crystal & symmetry & system & measured & method & remark & result \\
\hline
Bi3Ni4Sb5Y4 & P-4m2, #115 & - & - & DFT (r2SCAN) & - & unscreened Drude plasma energy 4.16 eV; lowest of the three principal unscreened plasma energies 2.50 eV; first (lowest) plasmon energy 15.14 eV; fraction of incident sunlight absorbed by an opaque specimen 39 %; T_vis of a 10 nm film 30 %; width of the hyperbolic region 0.00 eV \\
InSbTe2 & R3m, #160 & - & - & r²SCAN+rVV10 & - & reflectivity at 450 nm 68 %; reflectivity at 550 nm 67 %; reflectivity at 633 nm 68 %; reflectivity at 650 nm 67 % \\
Sb(01-12) contact to single-layer TiS3 & - & - & - & r²SCAN+rVV10 & - & unrelaxed work of adhesion 0.370 J/m²; interfacial separation d_int 3.398 Å; work function Φ of the contact 4.341 eV; vacuum level (VL) shift due to the added sheet 0.668 eV \\
CrF6In2 & P-1, #2 & - & - & r²SCAN+U & - & pressure derivative of the band gap 16.4 meV/GPa; calculated bandgap volume deformation potential α_V -0.51 eV; calculated V(∂E_g^dir/∂V) -0.53 eV; logarithmic volume derivative of the magnetic moment 0.02; modulus of hydrostatic compression 31.3 GPa \\
LaCuMgSe3 & P21/m & - & - & r²SCAN shifted to the HSE06 gap & - & calculated optical absorption onset relative to E_g 0.50 eV; direct absorption onset at α = 10 μm⁻¹ 3.12 eV; direct absorption coefficient at 589 nm 1.8 per μm; ideal solar cell efficiency for a 0.5 μm thick absorber with direct absorption only 18.3 % \\
La[B(OH)4](SO4)·H2O & P-1, #2 & - & - & hybrid DFT (HSE06) & - & calculated band gap energy E_g of the free-standing monolayer 6.82 eV \\
Mn3Ni4Zr2 & C2/m, #12 & - & - & DFT (r2SCAN) & - & Drude plasma frequency 1.69 eV; rms electron group velocity at E_F 1.47 ×10⁵ m/s; ρ_0λ product 27.9 ×10⁻¹⁶ Ω m²; min. plasma freq. 1.49 eV; ω_p,max 1.98 eV; ρ_0λ along the best axis 21.1 ×10⁻¹⁶ Ω m² \\
gamma-Ge3N4 & - & - & - & r²SCAN with spin–orbit coupling & - & hole-band spin splitting 0.00 meV; linear-in-k valence-band spin-splitting parameter 0.00 eV Å; spin splitting of the conduction band 0.00 meV; coefficient α of the linear-in-k spin splitting in the conduction band 0.00 eV Å \\
weberite-type Ca2O7Sb2 & - & - & linear thermal expansion coefficient 9.07 10⁻⁶/K (298 to 1273 K, in situ high-temperature powder X-ray diffraction) & DFT (r2SCAN) & - & absolute ratio of negative- to positive-Grüneisen mode contributions to thermal expansion at 300 K, calculated with r²SCAN 3 %; r2SCAN full-QHA average linear CTE at 300 K 7.9 ppm/°C \\
N4ScTi3 & Cmmm, #65 & - & - & r²SCAN, with independent particles & - & optical constant k of the film at 193 nm 1.91; film RI at 193 nm 2.34; film thickness required to reach an optical density of 3 at 193 nm 54 nm \\
CaF8Sr3 & I4/mmm, #139 & - & - & DFT (r2SCAN) & - & formation enthalpy -4.2 eV/atom \\
beta-Si3N4 & P63/m & interstitial H, in the growth that favours it most & - & r²SCAN with HSE06 band edges & - & defect formation energy ΔH_D,q (q = +1, E_F = E_V) -0.67 eV; defect formation energy ΔH_D,q (q = -1, E_F = E_V) 6.04 eV \\
LiNaS4Ti2 & P2/m, #10 & (1+1) SL & - & DFT (r2SCAN) & - & N(E) within ~0.4 eV of E_F 0.537 states/eV per atom \\
Li8NpO6 & R-3 & - & - & r²SCAN+U & - & formation enthalpy -2.3 eV/atom \\
AuCoSn2 & P-3m1, #164 & - & - & DFT (r2SCAN) & - & D(E_F) with spin-orbit interaction 0.47 per eV per atom \\
C2H9Ag2N2S3Sb & Pc, #7 & - & - & r²SCAN and r²SCAN+rVV10 & signs depend on the cell's orientation & linear electro-optic coefficient r23 0.23 pm/V; linear electro-optic coefficient r21 0.17 pm/V; linear electro-optic coefficient r33 0.06 pm/V; linear electro-optic coefficient r42 0.02 pm/V \\
La2Sn3Bi3 & Pmmm & (112) surface & - & r²SCAN+rVV10 & - & work function 3.8 eV \\
CoF4Se2Y2 & R3m, #160 & - & - & r²SCAN+rVV10 & - & formation enthalpy -3.1 eV/atom \\
InTe & P63/mmc, #194 & - & - & hybrid DFT (HSE06) & - & calculated band gap energy E_g of the free-standing monolayer 2.34 eV \\
Zr2Se3Te & C2/m & sheet, 1 layer & - & rVV10 & - & cleavage energy 0.4 J/m² \\
Ca5S4Se & C2/m, #12 & - & - & PET-OMat-S (machine-learned potential) & - & softest optical mode frequency at q = 0 (negative if unstable) 99.72 cm^-1 \\
Ba3O5Rh & P4/mbm, #127 & - & - & DFT (r2SCAN) & - & pressure derivative of the band gap -29.4 meV/GPa; calculated bandgap volume deformation potential α_V 2.23 eV; calculated V(∂E_g^dir/∂V) 2.17 eV; logarithmic volume derivative of the magnetic moment 0.08; modulus of hydrostatic compression 75.9 GPa \\
Cr3Ru & P4/mmm, #123 & (110) slab, 4.0 Å thick & - & DFT (r2SCAN) & doubtful & specific surface energy 2.3 J/m² \\
TaTiCo6 & P4/mmm & - & - & DFT-PBEsol & - & second-order elastic constant C33 372.7 GPa; second-order elastic constant C44 184.7 GPa; Poisson's ratio (Voigt–Reuss–Hill average) 0.272; aggregate compressional wave velocity V_P 6.419 km/s; polycrystalline shear wave velocity 3.595 km/s; Debye temperature (elastic) 531.4 K \\